Calculated properties

With r²SCAN+rVV10, we obtain for BN [P63/mmc] a bulk modulus of 30 GPa. Experiment gives it a bulk modulus of 36.5 GPa (hexagonal). Calculations on TiNb₃N₄ [Pm3̄m] with r2SCAN meta-GGA (remark: In frozen waves, with the same functional and other k-points, the mode nearest to the one at 224i cm⁻¹ lies at 199i, so that frequency is doubtful) yield a bulk modulus of 317 GPa. With r2SCAN meta-GGA, we obtain for PbZrO₃ [Amm2] a bulk modulus of 132 GPa. Experiment gives PbZrO3 (orthorhombic perovskite, Pbam) a bulk modulus of 154 GPa. Calculations on CaMnSi₂O₆ [C2/c] with r2SCAN meta-GGA yield a bulk modulus of 108 GPa, a shear modulus of 58 GPa and a Young's modulus of 147 GPa. In the lab, it shows a bulk modulus of 97.3 GPa (single crystal, high-pressure single-crystal X-ray diffraction).